Q: What does DFT-PBEsol give for Bi3 Cl1 O4 (P4/mmm) (keeping the Bi3O4Br lattice)?
A: The shear modulus (Hill average) is 24.46 GPa, the Young's modulus (Hill average) is 64.24 GPa, the elastic constant C11 is 138.2 GPa, the elastic constant C12 is 73.38 GPa and the elastic constant C13 is 21.22 GPa.

Q: What does PET-MAD-S 1.6 (machine-learned potential) give for Hf1 Re1 S8 Sn2 (C2/m)?
A: The shear modulus (Hill average) is 25.20 GPa, the Young's modulus (Hill average) is 62.42 GPa, the Poisson's ratio (Hill average) is 0.239, the longitudinal speed of sound in a polycrystal is 3.764 km/s, the transverse speed of sound in a polycrystal is 2.205 km/s and the elastic Debye temperature is 256.2 K.

Q: What does DFT-PBEsol give for Ge1 Ni1 Ti1 (Pnma)?
A: The shear modulus (Hill average) is 91.06 GPa, the Young's modulus (Hill average) is 232.6 GPa, the Poisson's ratio (Hill average) is 0.277, the longitudinal speed of sound in a polycrystal is 6.340 km/s, the transverse speed of sound in a polycrystal is 3.522 km/s and the elastic Debye temperature is 490.3 K.

Q: What does PET-OMAD-S (machine-learned potential) give for Al1 Nb2 V3 (R-3m)?
A: The shear modulus (Hill average) is 58.15 GPa, the Young's modulus (Hill average) is 155.5 GPa, the elastic constant C11 is 229.4 GPa, the elastic constant C12 is 149.7 GPa, the elastic constant C13 is 100.8 GPa and the elastic constant C33 is 272.1 GPa.

Task: estimate the MACE-MPA-0+D3(BJ) (machine-learned potential) result for As2 Ga1 In5 P2 Sb2 (C2).
Answer: shear modulus (Hill average) 21.80 GPa, Young's modulus (Hill average) 58.09 GPa, highest zone-centre vibration of the computed cell 320.0 cm⁻¹, energy of mixing from In5GaP4Sb2 and In5GaAs4Sb2 in the C222 structure -6.344 meV/atom, Poisson's ratio (Hill average) 0.333 and Vickers hardness (empirical estimate) 3.291 GPa

Task: estimate the PET-OMat-S (machine-learned potential) result for Au1 Sb1 Sn1 (F-43m).
Answer: shear modulus (Hill average) 8.37 GPa, Young's modulus (Hill average) 24.14 GPa, elastic constant C11 88.65 GPa, elastic constant C12 58.16 GPa, elastic constant C44 5.48 GPa and Poisson's ratio (Hill average) 0.441

Task: estimate the PET-OMat-S (machine-learned potential) result for Co1 Rh1 Ta10 (I4/mmm).
Answer: shear modulus (Hill average) 51.43 GPa, Young's modulus (Hill average) 141.9 GPa, highest zone-centre vibration of the computed cell 179.5 cm⁻¹, energy of mixing from Ta5Rh and Ta5Co in the P4/mmm structure 4.733 meV/atom, Poisson's ratio (Hill average) 0.380 and longitudinal speed of sound in a polycrystal 4.098 km/s

Task: estimate the DFT-HSE06 result for Ca1 Cu2 Si1 Te4 (I-42m) (remark: doubtful: the cell is unstable against strain in DFT).
Answer: shear modulus (Hill average) 11.57 GPa, Young's modulus (Hill average) 31.83 GPa, elastic constant C11 63.48 GPa, elastic constant C12 43.83 GPa, elastic constant C13 36.72 GPa and elastic constant C33 41.02 GPa

Q: What does MACE-MPA-0+D3(BJ) (machine-learned potential) give for Sc2Bi2Sb2Te9 (Cm)?
A: The shear modulus (Hill average) is 18.53 GPa, the Young's modulus (Hill average) is 46.14 GPa and the Poisson's ratio (Hill average) is 0.245.

Task: estimate the PET-OMat-S (machine-learned potential) result for Ba1 Mg1 Pd1 Sr1 (R3m).
Answer: shear modulus (Hill average) 8.41 GPa, Young's modulus (Hill average) 22.62 GPa, elastic constant C11 42.47 GPa, elastic constant C12 27.35 GPa, elastic constant C13 14.86 GPa and elastic constant C33 29.30 GPa

Task: estimate the DFT (LDA) result for rock-salt SrSe (Fm-3m).
Answer: shear modulus (Hill average) 31.43 GPa, Young's modulus (Hill average) 77.98 GPa, elastic constant C11 119.9 GPa, elastic constant C12 15.16 GPa, elastic constant C44 22.05 GPa and Poisson's ratio (Hill average) 0.240

Q: What does MACE-MPA-0 (machine-learned potential) give for Co1 Sb1 Te1 (Pmn21)?
A: The shear modulus (Hill average) is 57.31 GPa, the Young's modulus (Hill average) is 143.5 GPa, the Poisson's ratio (Hill average) is 0.252, the longitudinal speed of sound in a polycrystal is 4.636 km/s, the transverse speed of sound in a polycrystal is 2.668 km/s and the elastic Debye temperature is 318.7 K.

Q: What does GFN1-xTB (tight binding) give for Ga5 N6 Sc1 (Pmm2) (keeping the Ga5AlN6 lattice)?
A: The shear modulus (Hill average) is 42.31 GPa, the Young's modulus (Hill average) is 108.9 GPa, the Poisson's ratio (Hill average) is 0.287, the longitudinal speed of sound in a polycrystal is 5.241 km/s, the transverse speed of sound in a polycrystal is 2.863 km/s and the elastic Debye temperature is 406.4 K.

Q: What does SevenNet-0 (machine-learned potential) give for Co4 Cu1 Sc5 (P4/mmm)?
A: The shear modulus (Hill average) is 33.15 GPa, the Young's modulus (Hill average) is 91.51 GPa, the elastic constant C11 is 172.2 GPa, the elastic constant C12 is 110.9 GPa, the elastic constant C13 is 106.7 GPa and the elastic constant C33 is 157.6 GPa.

Task: estimate the PET-OMat-S (machine-learned potential) result for Pd1 W3 (Pm-3n).
Answer: shear modulus (Hill average) 50.02 GPa, Young's modulus (Hill average) 141.0 GPa, elastic constant C11 498.7 GPa, elastic constant C12 139.8 GPa, elastic constant C44 12.90 GPa and Poisson's ratio (Hill average) 0.409

Task: estimate the DFT-r2SCAN result for Hf2 In1 O7 Y1 (Imma) (keeping the YInIr2O7 lattice).
Answer: shear modulus (Hill average) 101.6 GPa, Young's modulus (Hill average) 270.0 GPa, Poisson's ratio (Hill average) 0.329, longitudinal speed of sound in a polycrystal 6.752 km/s and transverse speed of sound in a polycrystal 3.411 km/s

Task: estimate the PET-OMAD-S (machine-learned potential) result for Al5 As6 Bi1 In2 (R3m).
Answer: shear modulus (Hill average) 25.88 GPa, Young's modulus (Hill average) 67.62 GPa, elastic constant C11 95.21 GPa, elastic constant C12 41.93 GPa, elastic constant C13 34.53 GPa and elastic constant C33 112.4 GPa

Task: estimate the SevenNet-l3i5 (machine-learned potential) result for Ge3 Si5 V2 W2 (P4mm).
Answer: shear modulus (Hill average) 86.26 GPa, Young's modulus (Hill average) 228.9 GPa, elastic constant C11 373.3 GPa, elastic constant C12 145.8 GPa, elastic constant C13 111.2 GPa and elastic constant C33 509.4 GPa

Task: estimate the DFT-HSE06 result for CuAu3Sn4Sb4 (P-43m).
Answer: shear modulus (Hill average) 10.94 GPa, Young's modulus (Hill average) 31.24 GPa, highest zone-centre vibration of the computed cell 125.4 cm⁻¹, energy of mixing from AuSnSb and CuSnSb in the F-43m structure 8.619 meV/atom and Poisson's ratio (Hill average) 0.427

Task: estimate the PET-OMat-S (machine-learned potential) result for Fe2 Hf4 Ir1 Rh1 (P4/mmm).
Answer: shear modulus (Hill average) 56.91 GPa, Young's modulus (Hill average) 153.7 GPa, elastic constant C11 249.8 GPa, elastic constant C12 128.3 GPa, elastic constant C13 136.8 GPa and elastic constant C33 241.4 GPa

Q: What does SevenNet-l3i5 (machine-learned potential) give for La1 Li2 O4 Rh1 (P2/m)?
A: The shear modulus (Hill average) is 29.79 GPa, the Young's modulus (Hill average) is 78.47 GPa, the Poisson's ratio (Hill average) is 0.317, the longitudinal speed of sound in a polycrystal is 4.501 km/s, the transverse speed of sound in a polycrystal is 2.329 km/s and the elastic Debye temperature is 338.3 K.

Task: estimate the DFT-PBEsol result for Hg4 Mg1 Se4 Te1 (Imm2).
Answer: shear modulus (Hill average) 13.45 GPa, Young's modulus (Hill average) 36.88 GPa, Poisson's ratio (Hill average) 0.371, longitudinal speed of sound in a polycrystal 3.033 km/s, transverse speed of sound in a polycrystal 1.372 km/s and elastic Debye temperature 149.0 K

Q: What does BEEF-vdW give for CO2 (Cmce)?
A: The shear modulus (Hill average) is 4.09 GPa, the Young's modulus (Hill average) is 10.75 GPa and the Poisson's ratio (Hill average) is 0.313.
As measured, CO2 (Pa-3) has a Poisson's ratio of 0.26 (80 K). As measured, CO2 (solid, Pa-3) has a Young's modulus of 13.12 GPa (80 K).

Task: estimate the MACE-MPA-0 (machine-learned potential) result for TaZn3 (P-6m2).
Answer: shear modulus (Hill average) 21.09 GPa, Young's modulus (Hill average) 58.92 GPa, elastic constant C11 113.2 GPa, elastic constant C12 99.86 GPa, elastic constant C13 64.18 GPa and elastic constant C33 173.1 GPa